Calculated properties

BeMnTe2 [I-42d] by TASK (remark: not the ground state) -> largest atomic spin magnetic moment 4.488 μ_B, hole effective mass (harmonic mean over directions) 0.330 m0
rhombohedral RbCrSe₂ [R3̄m, rhombohedral], using the CsCrSe₂ cell parameters by DFT-HSE06 -> largest atomic spin magnetic moment 3.204 μ_B
orthorhombic LiGdO₂ [Pnma, orthorhombic] by HLE17 -> largest atomic spin magnetic moment 6.642 μ_B
rhombohedral LiRuF₆ [R3̄, rhombohedral] by DFT-PBEsol -> largest atomic spin magnetic moment 1.717 μ_B
trigonal LiCrTe₂ [P3̄m1, trigonal] by PBEsol+SOC -> largest atomic spin magnetic moment 3.027 μ_B, magnitude of the largest atomic orbital magnetic moment 0.039 μ_B; vs measured: ordered moment = 2.36 μB (for Cr, 4 K, neutron powder diffraction)
trigonal Na₂MnF₆ [P3̄1m, trigonal], AFM stacking of FM (101̄0) layers by DFT (LDA) -> largest atomic spin magnetic moment 2.817 μ_B
NiNb2O6 [C2/m] by PBEsol+U -> largest atomic spin magnetic moment 1.815 μ_B
monoclinic CuSnO₂ [C2/m, monoclinic], -4.5% (010) biaxial strain by HSE12 -> largest atomic spin magnetic moment 0.734 μ_B